formula, space group, system, method, remark, result, measured
orthorhombic BiCoFeO5, Pbam, -, r2SCAN+U, -, Bi 6s orbital occupancy per atom 1.6; band center ε_6s − E_F of occupied Bi states -8.77 eV; Bi 6p orbital occupancy per atom 1.2; band center ε_6p − E_F of occupied Bi states -4.55 eV; Co 3d orbital occupancy per atom 7.1; band center ε_3d − E_F of occupied Co states -2.66 eV, -
rhombohedral TiW(PO4)3, R3c, -, r2SCAN+U, -, d_NN(P–O) 1.51 Å; d_NN(Ti–O) 1.92 Å; d_NN(W–O) 1.94 Å, -
Hg0.625Cd0.375S0.5Se0.3125Te0.1875/Cd0.9375Mg0.0625S0.3125Se0.3125Te0.375 (substrate: GaSb(001)), -, -, HSE06 + SOC, -, conduction band offset E_c(second layer) − E_c(first layer) 0.835 eV; valence band offset E_v(first layer) − E_v(second layer) 0.058 eV; calculated energy gap of the first layer 0.442 eV; calculated energy gap of the second layer 1.335 eV, -
Mg3SeS2, Immm, "(010) surface, ending in Mg3SeS2 over Mg3SeS2, from the bulk band edges", HSE06 hybrid DFT, -, valence band maximum below the vacuum level 5.6 eV, -
tetragonal LaRu2Si2, I4/mmm, -, r2SCAN meta-GGA, -, intensity reflection coefficient at 450 nm 39 %; intensity reflection coefficient at 550 nm 49 %; intensity reflection coefficient at 633 nm 47 %; intensity reflection coefficient at 650 nm 46 %, -
rhombohedral LaAlH6, R-3m, -, r2SCAN meta-GGA, -, d_NN(Al–H) 1.72 Å; d_NN(La–H) 2.44 Å, -
hexagonal LuNi5, P6/mmm, +2% uniaxial strain along [0001], DFT (PBEsol), -, average volume per atom 13 Å³/atom, unstrained LuNi5 (P6/mmm): volume 13.39 Å³/atom (diffraction)
triclinic Ce2U3O10, P-1, -, r2SCAN+U, -, μ_0M_s 0.34 T; spin polarisation at the Fermi level 100 %, -
In4Al2AsPSb4, C2, -, SG4, -, bulk modulus B 52 GPa, -
tetragonal SrRhCoAs2(100) surface, I-4m2, 3.9 Å film, PBEsol+DMFT, -, largest long-lived d-shell local moment in the paramagnetic state 0.701 Bohr magnetons; maximum instantaneous local moment of a d shell 1.501 Bohr magnetons; m*/m_band 1.654, -
triclinic La3NpO7, P-1, 237Np Mössbauer spectroscopy, r2SCAN meta-GGA, -, site-averaged isomer shift δ_IS (rel. to NpAl2) -35 mm/s, -
K4Zn2GeSi, Amm2, -, r2SCAN meta-GGA, -, CBM effective mass 0.77 m0, -
monoclinic AgAuS, P21/m, -, AFQMC on cohesion (with the RPA's size correction), -, auxiliary-field QMC cohesive energy E_coh 3.18 eV per atom; ratio of the correlation contribution to the total cohesive energy 58 %, -
tetragonal Cs3TiF7, P4/mbm, electrons as charge carriers, HSE06 + SOC, "The electrons are so heavy that they may hop rather than move in bands, which the calculation assumes", absolute Seebeck coefficient S(T = 900 K) at doping level N = 1e+18 cm⁻³ -867 μV K⁻¹; absolute Seebeck coefficient S(T = 900 K) at doping level N = 1e+19 cm⁻³ -668 μV K⁻¹; absolute Seebeck coefficient S(T = 900 K) at doping level N = 1e+20 cm⁻³ -470 μV K⁻¹; absolute Seebeck coefficient S(T = 900 K) at doping level N = 1e+21 cm⁻³ -269 μV K⁻¹, -
tetragonal LaAg6Zn2, P4/mmm, -, r2SCAN meta-GGA, "metallic, and in good metals electrons carry most of the heat", B/G ratio 3.25; longitudinal sound velocity 3.68 km s⁻¹; transverse wave speed c_T 1.72 km s⁻¹; average acoustic velocity 1.93 km s⁻¹; θ_Debye 215 K; minimum phonon thermal conductivity 0.55 W/m-K, -
Tl5CmS4, C2/m, -, r2SCAN+rVV10, -, average volume per atom 29 Å³/atom, -